15R-BaMnO3: theory against experiment

### Debye temperature
| source | value | notes |
|---|---|---|
| experiment | 358 K | 15R hexagonal perovskite, ceramic, calorimetric, relaxation calorimetry |
| r²SCAN+U | 405 K | calculated |